Calculations on HfPdCuGa₂ [I-4m2] with DFT-r2SCAN yield a formation energy of -0.38 eV per atom.

Calculations on Tm₂Cr₂C₃ [C2/m] with DFT-r2SCAN yield a formation energy of -0.40 eV per atom.

With DFT-r2SCAN, we obtain for Ba₃Sr₄Ag₄ [Immm] a formation energy of -0.15 eV per atom.

Calculations on LaIr₆Ge₆ [P6/mmm] with DFT-r2SCAN yield a formation energy of -0.34 eV per atom.

Calculations on Y₅AsP₃ [Cmcm] with DFT-HSE06 yield a formation energy of -1.62 eV per atom.

Calculations on LaNi₃PdB [P6/mmm] with DFT-r2SCAN yield a formation energy of -0.50 eV per atom.

With r2SCAN+rVV10, we obtain for CsReBrCl₃ [Ama2] a formation energy of -1.33 eV per atom.

With DFT-r2SCAN, we obtain for V₆CrRu [Pm-3] a formation energy of -0.11 eV per atom.

With DFT-r2SCAN, we obtain for Mg5Rh4Ag [P4/mmm] a formation energy of -0.44 eV per atom.

With r2SCAN+rVV10, we obtain for K₃Ge(OH)S₃·H₂O [P-1] a formation energy of -1.26 eV per atom.

Calculations on Li2As [P-62c] with DFT-r2SCAN yield a formation energy of -0.74 eV per atom.

Calculations on WTi₅N₃ [P3m1] with DFT-PBEsol yield a formation energy of -1.20 eV per atom.

With DFT-r2SCAN, we obtain for V₃MnIr₄ [Cmmm] a formation energy of -0.54 eV per atom.

With DFT-r2SCAN, we obtain for Fe₃Si [Pm-3n] a formation energy of -0.22 eV per atom. When Fe3Si (Fm-3m) is measured, the formation enthalpy is -81 kJ/mol.

Calculations on HfZr₄Zn [P4/mmm] with DFT-PBEsol yield a formation energy of -0.07 eV per atom.

Calculations on ZrSnSi₂CGe₃ [Cm] with PET-MAD-S 1.6 (machine-learned potential) yield a formation energy of 0.17 eV per atom.